* Lu3Cu4Si4 (Immm): r2SCAN meta-GGA B0 122 GPa
* ordered Cs1.5Rb0.5RuO4 (P-3m1): HSE06 hybrid DFT calculated energy band gap 2.67 eV
* AlRhO3 (P6_3/mmc): HSE06 hybrid DFT calculated direct band gap 3.87 eV
* yttrium bromide (R-3): r2SCAN+rVV10 electron effective mass in the ab plane 1.4 m0, effective electron mass in the c direction 27 m0
* Ca3Sc4O8 (R-3m), pH: 7: a Pourbaix diagram (r2SCAN, with tabulated energies of ions and oxides) Gibbs free energy relative to the stable Pourbaix phases at 1.23 V and pH 7 0.78 eV per atom, fraction of atoms, not counting oxygen and hydrogen, that pass into solution or the gas phase at pH 7 and a potential of 1.23 V 43 %, PBR based on oxygen-containing solid products (pH 7, 1.23 V) 0.6
* MgTiCuZn (F-43m), at 10 GPa: HSE06 hybrid DFT lowest Γ-point phonon frequency excluding acoustic modes (imaginary reported as negative) 151.2 1/cm
* Mg3CdO4 (Cmmm): DFT (PBEsol) calculated lowest direct bandgap 2.505 eV
* K2MnBr6 (P2_1/c): r2SCAN+U+rVV10 closest Mn–Br contact distance 2.48 angstrom, closest K–Br contact distance 3.33 angstrom